{"compound": "B1 rubidium fluoride", "system": "-3% biaxial strain in (110), no Poisson relaxation", "method": "RPBE+D3", "remark": "doubtful", "harmonic average of the effective mass of holes over crystal directions [m0]": 3.455}
{"compound": "marcasite-type copper diselenide", "method": "PET-OMAD-S (machine-learned potential)", "cell volume per atom [Å³ per atom]": 19, "experiment": "volume = 19.43 Å³/atom (diffraction)"}
{"compound": "alpha-SnO", "space_group": "P4/nmm", "system": "sheet, 1 layer", "method": "DFT (LDA)", "energy of cleavage [J m⁻²]": 0.6}
{"compound": "rock-salt scandium arsenide", "method": "DFT-PBE", "density of states N(E) averaged over approximately EF ± 0.2 eV [states/eV per atom]": 0.136, "Hill-averaged shear modulus GH [GPa]": 54.24, "VRH Young's modulus [GPa]": 134.5, "C11 [GPa]": 193.7, "C12 [GPa]": 32.38, "C44 [GPa]": 41.38}
{"compound": "w-boron nitride", "space_group": "P6_3mc, #186", "method": "DFT-PBE", "cell volume per atom [Å³ per atom]": 6, "experiment": "BN (F-43m): volume = 5.91 Å³/atom (diffraction)"}
{"compound": "triclinic K3Cu3MnF12", "space_group": "P-1, #2", "method": "DFT-r2SCAN", "total magnetic moment per atom [μ_B/atom]": 0.0}
{"compound": "alpha-Ti", "space_group": "P63/mmc", "method": "DFT-r2SCAN", "cell volume per atom [Å³ per atom]": 17, "experiment": "volume = 17.66 Å³/atom (diffraction)"}
{"compound": "trigonal NbMo2CN2", "space_group": "P3m1, #156", "system": "neutral N self-interstitial (N(i)), vs. pure elements, 24 atoms/cell", "method": "DFT-PBE", "formation enthalpy [eV]": 3.6}
{"compound": "monoclinic GeSiO4", "space_group": "P2_1, #4", "method": "DFT-PBEsol", "remark": "doubtful", "harmonic average of the effective mass of holes over crystal directions [m0]": 3.413}
{"compound": "Sn2I", "space_group": "P-3m1", "method": "r2SCAN+rVV10", "formation enthalpy [eV atom⁻¹]": -0.2}
{"compound": "rhombohedral RbBiS2", "space_group": "R-3m, #166", "method": "HSE06@PBE", "calculated smallest valence-to-conduction band gap at the same k-point [eV]": 2.433}
{"compound": "cubic Li2EuPb", "space_group": "Fm-3m, #225", "method": "r2SCAN+rVV10", "mass density [g/cc]": 7.00, "energy above the convex hull of competing phases [meV atom⁻¹]": -32, "cohesive energy Ec [eV atom⁻¹]": 2.69, "total density of states (TDOS) at EF [per eV per atom]": 0.14}